{"formula": "Pm-3m HfIr3(111) on P-31m SrSb2O6(11-20)", "xc": "r2SCAN+rVV10", "minimum interfacial distance [Å]": 2.04, "interfacial dipole energy [eV]": 0.37}
{"formula": "Ba2Zn2SiPb", "sg": "P-6m2", "case": "+1.5% shear strain between [1-100] and [11-20]", "xc": "HSE06 hybrid DFT", "frequency of the lowest Γ-point optical mode (negative values denote imaginary frequencies) [1/cm]": 50.31}
{"formula": "β-Al0.75Ga1.25O3/β-Al0.75In0.25GaO3 on β-Al0.75Ga1.25O3(−201)", "xc": "a dielectric-dependent hybrid with spin–orbit coupling", "CBM of β-Al0.75In0.25GaO3 relative to β-Al0.75Ga1.25O3 [eV]": -0.101, "calculated band gap Eg of β-Al0.75Ga1.25O3 [eV]": 5.946, "calculated band gap Eg of β-Al0.75In0.25GaO3 [eV]": 5.620}
{"formula": "Cs2Cd2OSe2", "sg": "C2/m", "case": "(010) surface, 10.8 Å film", "xc": "r2SCAN+D4", "specific surface energy [J/m^2]": 0.47}
{"formula": "Pm-3m LuPd(110) on R32 Ni3S2(01-12)", "xc": "r2SCAN+rVV10", "minimum interfacial distance [Å]": 2.43}
{"formula": "IrGeP", "sg": "Pmn21", "xc": "r2SCAN meta-GGA", "44 component of the elastic stiffness tensor in Voigt notation [GPa]": 159, "55 component of the elastic stiffness tensor in Voigt notation [GPa]": 80.6, "66 component of the elastic stiffness tensor in Voigt notation [GPa]": 150}
{"formula": "Cu1 Se7 Si1 Tb3", "sg": "P6_3", "case": "selenium vacancy, multiplicity 6, Wyckoff letter c, fractional position 0.1, 0.58, 0.74", "xc": "HSE06 hybrid DFT", "remark": "further charges may be stable; 4f levels left out", "(0/2+) defect level above the top of the valence band [eV]": 0.97, "(0/2+) defect level below the bottom of the conduction band [eV]": 1.38}
{"formula": "Ce1 Ga1 Rh1", "sg": "Pnma", "xc": "r2SCAN meta-GGA", "magnetic moment [Bohr magnetons per atom]": 0.30}
{"formula": "3R-WSe2", "xc": "r2SCAN+rVV10", "mean W on-site force constant [N/m]": 374, "mean Se on-site force constant [N/m]": 206}
{"formula": "Ga1 Ru2 Sc1", "sg": "P4/mmm", "xc": "r2SCAN meta-GGA", "11 component of the elastic stiffness tensor in Voigt notation [GPa]": 272, "12 component of the elastic stiffness tensor in Voigt notation [GPa]": 129, "13 component of the elastic stiffness tensor in Voigt notation [GPa]": 125, "33 component of the elastic stiffness tensor in Voigt notation [GPa]": 303, "44 component of the elastic stiffness tensor in Voigt notation [GPa]": 75.2, "66 component of the elastic stiffness tensor in Voigt notation [GPa]": 90.1}
{"formula": "La1 P2 S7 Tl2", "sg": "C2/m", "xc": "HSE06 hybrid DFT", "calculated smallest direct gap [eV]": 3.08, "calculated electronic band gap Eg with SOC included [eV]": 2.98, "calculated Eg^dir (with SOC) [eV]": 3.00}
{"formula": "Ge1 Se3 Si1", "sg": "C2/m", "case": "aluminum replacing silicon, defect formation energy minimized over growth conditions", "xc": "r2SCAN+rVV10 with HSE06 band edges", "remark": "further charges may be stable", "defect formation energy of the 0 charge state for EF at the valence band edge [eV]": 0.44, "defect formation energy of the -1 charge state for EF at the valence band edge [eV]": 0.58}
{"formula": "orthorhombic AgTaO3", "sg": "Cmcm", "case": "electrons", "xc": "HSE06 with spin–orbit coupling", "peak relaxation-time-normalized power factor at 300 K with S at least 100 μV K⁻¹ in absolute value [×10¹⁰ W/(m K² s)]": 25}
{"formula": "MnPd2", "sg": "C2/m", "xc": "r2SCAN meta-GGA", "lattice constant a [Å]": 8.468, "unit cell dimension b [Å]": 3.996, "cell length c [Å]": 5.473, "volumetric mass density [g cm⁻³]": 9.915, "mean distance to the closest neighbouring atom [Å]": 2.703, "conventional unit-cell parameter β [°]": 104.4}
{"formula": "Cs1 I1 O3", "sg": "Pmn2_1", "xc": "r2SCAN with spin–orbit coupling", "r2SCAN+SOC band gap [eV]": 3.32, "observed": "Cs1 I1 O3 (R3m): band gap = 4.2 eV (powder)"}
{"formula": "Cr1 Ir1 Si1 V1", "sg": "F-43m", "xc": "r2SCAN meta-GGA", "bulk modulus K [GPa]": 273}